* Y2RuAu [P4/mmm]: r²SCAN computed E$_{g}$^SOC 0.00 eV
* In$_{3}$SrBa$_{5}$ [P6$_{3}$/mcm, #193]: r²SCAN mean Bader atomic volume of barium 34.7 Å³, mean Bader atomic volume of strontium 27.4 Å³, mean Bader atomic volume of indium 60.3 Å³
* Ba2RhPt3Sn4 [P-4m2]: r²SCAN ε$_{2}$^inter(3 eV) 6.3, ε$_{2}$^inter(5 eV) 7.9
* TaHf$_{5}$C$_{4}$ [C2/m, #12]: r²SCAN shear modulus 73.1 GPa, Young's modulus E 195 GPa, Poisson's ratio ν 0.33, ρ 12.9 g/cm³, bulk modulus under hydrostatic loading 194 GPa, universal elastic anisotropy (A$_{U}$) 8.1
* Ga$_{4}$Ti$_{2}$Zr [I4/mmm, #139]: r²SCAN ε$_{2}$^inter(3 eV) 14, ε$_{2}$^inter(5 eV) 14
* AlPtSi [F$\bar{4}$3m, #216]: r²SCAN C$_{11}$ 204 GPa, C$_{12}$ 147 GPa, C$_{44}$ 58.2 GPa
* Os$_{2}$K$_{3}$P$_{3}$ [P2$_{1}$/m, #11]: r²SCAN ħω_p (intraband, unscreened) 1.54 eV, minimum unscreened plasma energy over polarizations 0.42 eV, lowest-energy plasmon 6.22 eV, opaque-surface solar absorptance α$_{sol}$ 68 %, T$_{lum}$ (film thickness 10 nm) 57 %, hyperbolic bandwidth 0.00 eV
* LiGaSSe [Cm]: HSE06+D3(BJ) computed band-gap energy 1.62 eV
* ThCeO$_{4}$ [P4/mmm, #123]: r²SCAN net magnetic moment μ 0.00 μB per atom
* Na$_{2}$ZnPO$_{5}$H [P2$_{1}$/c, #14], at a temperature of 300 K: r²SCAN median group velocity v$_{g}$ of the heat carriers 2.5 km s⁻¹
* In$_{2}$MgLa$_{3}$ [P$\bar{3}$m1, #164]: r²SCAN bulk elastic modulus 45 GPa
* Rb2UPo3 [C2/m]: r2SCAN+rVV10 absolute local spin moment on U including SOC 2.27 μ_B
* Fddd InOF(100) on I-42d AgGaS2(110): r2SCAN+rVV10 with HSE06 band edges hole barrier from the film into the substrate -2.43 eV, electron barrier from the substrate into the film -1.56 eV
* CaMnFeGe2 [I-4m2], (100) surface, 5.8 Å film: HSE12s (remark: doubtful: it includes the strain energy of another functional's geometry) specific surface energy 1.29 J m⁻²
* W$_{3}$Se$_{2}$S$_{4}$ [P3m1, #156]: r2SCAN and r2SCAN+rVV10 largest linear electro-optic coefficient 0.65 pm/V, maximum n³r 7.98 pm/V, largest n³r divided by the dielectric constant along the field 1.46 pm/V
* PtMg$_{3}$Sc$_{3}$Si$_{2}$ [P$\bar{6}$2m, #189]: r²SCAN C$_{11}$ 155 GPa, C$_{12}$ 46.2 GPa, C$_{13}$ 65.0 GPa, C$_{33}$ 141 GPa, C$_{44}$ 78.9 GPa
* TcCuO$_{4}$(10$\bar{1}$3) surface [P6$_{3}$mc, #186]: r2SCAN+U+rVV10 (remark: perhaps lowered by a distortion) specific surface energy 0.43 J m⁻²
* Zn(0001) on KBr(001) (rock salt structure): r2SCAN+rVV10 (remark: this method failed a lab check: a work of adhesion's change between two substrates) work of separation W$_{sep}$ 0.30 J m⁻², adhesion work (no more than twice the surface energy of the metal) 0.30 J m⁻², contact angle 119 deg
* In$_{3}$Se$_{2}$S$_{2}$ [C2/m, #12]: r2SCAN+rVV10 shear modulus 15.2 GPa, Young's modulus E 40.5 GPa, Poisson's ratio ν 0.34, ρ 4.85 g/cm³, bulk modulus under hydrostatic loading 40.7 GPa, universal elastic anisotropy (A$_{U}$) 2.4
* Mn3O5F [C2/m]: r2SCAN+U Mn 3d orbital occupancy per atom 4.8, barycentre of the filled part of the Mn 3d band referenced to the Fermi energy -4.79 eV, O 2p orbital occupancy per atom 5.0, barycentre of the filled part of the O 2p band referenced to the Fermi energy -3.93 eV, F 2p orbital occupancy per atom 5.6, barycentre of the filled part of the F 2p band referenced to the Fermi energy -6.13 eV
* Bi$_{2}$Sr$_{6}$AsP [P2$_{1}$/c, #14]: r2SCAN+rVV10 C$_{44}$ 20.1 GPa, C$_{55}$ 14.9 GPa, C$_{66}$ 21.0 GPa, C$_{15}$ -0.2 GPa, C$_{25}$ -0.5 GPa, C$_{35}$ 0.8 GPa
* Ni3Fe [Pmmm]: PET-OMat-S (machine-learned potential) ΔE$_{f}$ -0.05 eV/atom
* ZnO (zinc(II) oxide), O-site Cl (Cl$_{\mathrm{O}}$), growth conditions giving the lowest defect formation energy: r2SCAN with HSE06 band edges (remark: further charges may be stable) formation energy (charge +1, Fermi level at VBM) -1.61 eV
* NbTa$_{2}$Te$_{6}$ [C2/m, #12]: PBEsol+DMFT at 600 K with a fixed double counting, paramagnetic DMFT bandgap E$_{g}$ in the PM phase 0.0 eV, mass enhancement m*/m from DFT+DMFT 1.10, Sommerfeld coefficient γ per formula unit from DMFT 8.4 mJ/(mol K²), largest equal-time local moment along one axis in DMFT 1.74 μ_B, largest PM-state long-lived site magnetic moment along one axis calculated with DMFT 0.10 μ_B
* TiFeSbO$_{6}$ [P4$_{2}$nm, #102]: r2SCAN+U (remark: without LO-TO splitting) maximum zone-center phonon frequency (no LO-TO splitting) 793 1/cm
* ScMo$_{2}$C$_{2}$H [P$\bar{3}$m1, #164]: r²SCAN bulk elastic modulus 255 GPa
* UY$_{3}$Rb$_{4}$Se$_{8}$ [R$\bar{3}$m, #166]: r2SCAN+rVV10 computed E$_{g}$^SOC 0.07 eV
* NaNi(SO4)F·2H2O [P21/m]: r2SCAN+U electric field gradient V$_{zz}$ at Na -1.10 ×10²¹ V/m², asymmetry parameter η of the Na EFG tensor 0.30, absolute value of the nuclear quadrupole coupling constant of sodium 2.77 MHz, highest ν$_{NQR}$(Na) 1.41 MHz, electric field gradient V$_{zz}$ at Ni 1.75 ×10²¹ V/m², asymmetry parameter η of the Ni EFG tensor 0.40
* Co3Sn2 [R-3m]: r²SCAN site-projected magnetic moment of Co 1.61 μ_B
* cubic aluminium nitride [F$\bar{4}$3m, #216]: r2SCAN0 computed E$_{g}$^dir 6.86 eV [observed: AlN (F-43m): smallest direct gap 5.93 eV (film, spectroscopic ellipsometry)]
* LuTi2TaO8 [I-4m2]: PET-OMat-S+D3(BJ) (machine-learned potential) (remark: without LO-TO splitting) maximum zone-center phonon frequency (no LO-TO splitting) 901 1/cm
* ZrEr$_{3}$Tl$_{3}$Se$_{8}$ [R$\bar{3}$m, #166]: r2SCAN+rVV10 m$_{e}$* in the ab plane 0.55 m_0, electron mass parallel to the c-axis 6.3 m_0